DFT-r2SCAN predicts that Ho3Rh9Sn3Si2 (P-62m) has a N(E<sub>F</sub>) of 0.18 per eV per atom.
DFT-r2SCAN gives Ti<sub>2</sub>CN (R-3m, rhombohedral) a number of electrons in occupied 3d states per Ti atom of 2.6, a centre of gravity of the occupied Ti 3d states with respect to the Fermi energy of -3.94 eV, a number of electrons in occupied 2p states per C atom of 3.4, a centre of gravity of the occupied C 2p states with respect to the Fermi energy of -3.75 eV, a number of electrons in occupied 2p states per N atom of 4.2 and a centre of gravity of the occupied N 2p states with respect to the Fermi energy of -5.09 eV.
r2SCAN+U predicts that K<sub>2</sub>LaPuO<sub>6</sub> (Fm-3m, cubic) has a nearest-neighbour bond length d(Pu–O) of 2.00 angstrom, a nearest-neighbour bond length d(La–O) of 2.37 angstrom and a nearest-neighbour bond length d(K–O) of 3.10 angstrom.
r2SCAN+U gives NaLi<sub>3</sub>CoTeO<sub>6</sub> (C2, monoclinic) an energy above the convex hull of 7 meV/atom, a mass density of 4.55 g/cm^3 and a ΔH<sub>f</sub> (incl. SOC) of -1.827 eV per atom.
MVS gives BAl<sub>2</sub>P<sub>2</sub>As (P3m1, trigonal) an electron band mass of 0.32 m_e.
DFT-r2SCAN predicts that Ca<sub>2</sub>Au<sub>3</sub>Sn (Fmmm, orthorhombic) has a nearest-neighbour bond length d(Au–Sn) of 2.70 angstrom and a nearest-neighbour bond length d(Ca–Au) of 3.24 angstrom.
AMSET without the carriers' screening of phonons (r2SCAN's bands fitted to HSE06's, with spin-orbit coupling) predicts that chalcopyrite BeSnAs<sub>2</sub> (I-42d, tetragonal) has an n-type Seebeck coefficient S (10¹⁹ cm⁻³, 900 K, AMSET) of -438 μV K⁻¹, an intrinsic electron–polar-phonon scattering rate at 900 K of 48.1 per ps and a POP share of the total electron scattering rate at 900 K (pure crystal) of 87 %.
r2SCAN+rVV10 predicts that tetragonal TiH<sub>2</sub> (112) on top of cubic PbS (100) has a d<sub>min</sub> (film–substrate) of 2.46 angstrom.
r2SCAN+rVV10 shifted to the HSE06 gap gives BiAlO<sub>3</sub> (R-3, rhombohedral) a RI at 589 nm (polarization ⊥ c) of 2.11 and a RI at 589 nm (along c) of 2.03.
DFT-r2SCAN predicts that Ba3SrSn2O6 (P-3m1) has a r2SCAN band gap before spin-orbit correction of 2.28 eV.
DFT-r2SCAN predicts that a-W<sub>0.7</sub>Nb<sub>0.12</sub>B<sub>0.18</sub> (remark: a learned potential made the glass) has a harmonic vibrational heat capacity per unit mass at 100 K of 0.102 J g⁻¹ K⁻¹, a harmonic vibrational heat capacity per unit mass at 150 K of 0.128 J g⁻¹ K⁻¹, a harmonic vibrational heat capacity per unit mass at 200 K of 0.142 J g⁻¹ K⁻¹, a harmonic vibrational heat capacity per unit mass at 250 K of 0.151 J g⁻¹ K⁻¹, a harmonic vibrational heat capacity per unit mass at room temperature of 0.157 J g⁻¹ K⁻¹ and a harmonic vibrational heat capacity per unit mass at 400 K of 0.164 J g⁻¹ K⁻¹.
DFT-r2SCAN gives RhIr<sub>2</sub>B<sub>2</sub> (P2<sub>1</sub>/m, monoclinic) a rhodium 4d density of states at the Fermi energy per eV per rhodium atom of 1.07, an iridium 5d density of states at the Fermi energy per eV per iridium atom of 0.55 and a boron 2p density of states at the Fermi energy per eV per boron atom of 0.10.
PET-OMat-S (machine-learned potential) predicts that Sn<sub>2</sub>Si<sub>2</sub>CGe<sub>3</sub> (Pmm2, orthorhombic) has a frequency of the lowest Γ-point optical mode (negative values denote imaginary frequencies) of 48.57 1/cm.
r2SCAN+rVV10 gives VBO<sub>4</sub> (I-4, tetragonal) a shear modulus of elasticity of 26 GPa and an E-modulus of 55 GPa.
optB88-vdW predicts that Mn3Si (Fm-3m) (remark: doubtful) has a DOS within ~0.4 eV of E<sub>F</sub> of 0.981 states/eV per atom, a spin polarisation near the Fermi level of 64.91 % and a largest local spin magnetic moment μ<sub>spin</sub> of 2.188 μB. Experimentally, Mn3Si (Fm-3m) has an ordered moment of 1.72 μB (single crystal, for Mn, single-crystal neutron diffraction).
DFT-r2SCAN gives Ir2AgB2 (I4/mmm) an incompressibility of 197 GPa.
DFT-HSE06 predicts that HfZr2VN4 (Pmmm) has a DOS within ~0.2 eV of E<sub>F</sub> of 0.179 states/eV per atom, a spin polarisation near the Fermi level of -15.57 % and a largest local spin magnetic moment μ<sub>spin</sub> of 2.057 μB.
DFT-r2SCAN predicts that WC-type hafnium monosulfide has a calculated band gap in the presence of spin-orbit coupling of 0.00 eV.
r2SCAN+rVV10 gives CaSbAsO<sub>6</sub> (P312, trigonal) a magnetization M of 0.00 Bohr magnetons per atom.
r2SCAN+rVV10 gives K(O<sub>2</sub>)F<sub>2</sub> (C2/m, monoclinic) a valence-band density-of-states effective mass of 18 m_e, a valence-band effective DOS at room temperature of 1.9e+21 per cm³ and an energy offset ΔE to the next same-spin valence band of 0.03 eV.
r2SCAN+U gives FePO<sub>4</sub>·H<sub>2</sub>O (C2/c, monoclinic) an electric field gradient V<sub>zz</sub> at Fe of 10.8 ×10²¹ V/m², a (V<sub>xx</sub> − V<sub>yy</sub>)/V<sub>zz</sub> at the Fe site of 0.41, an electric field gradient V<sub>zz</sub> at H of 2.42 ×10²¹ V/m², a (V<sub>xx</sub> − V<sub>yy</sub>)/V<sub>zz</sub> at the H site of 0.07, a H quadrupolar coupling constant C<sub>Q</sub> (absolute value) of 0.167 MHz and a max. NQR freq. (H) of 0.128 MHz.
DFT-r2SCAN gives a substitutional Si impurity at the Al site (site 2 of 2) in In<sub>4</sub>Al<sub>2</sub>NP<sub>5</sub> (Pm, monoclinic) (sublattice concentration 1/4) a substitutional energy of 1.65 eV.
r2SCAN+D3(BJ)-ATM predicts that C<sub>4</sub>H<sub>11</sub>NO<sub>2</sub>S (Pmn2<sub>1</sub>, orthorhombic) (strained +1.12% in shear between [100] and [001]) has a calculated E<sub>g</sub> (direct) of 6.946 eV.
WC predicts that the (110) face of molybdenum diarsenide (C2/m, monoclinic) (d<sub>slab</sub> = 9.1 Å) has a DOS within ~0.2 eV of E<sub>F</sub> of 0.622 states/eV per atom.